Simulation summary

compound	symmetry	case	theory	result	experiment
TmTl3	P4/mmm	-	DFT-r2SCAN	cell volume per atom 27.3 Å³ per atom	TmTl3 (Pm-3m): volume 25.22 Å³/atom (diffraction)
Fe(OH)$_3$·H$_2$O	Pc, #7	double counting: following, kelvin: 600	PBEsol+DMFT at 600 K	minimum of the magnetic-ion character at the VBM and at the CBM (DMFT, 0 if gapless or if the gap is set by a wide band) 45 %	-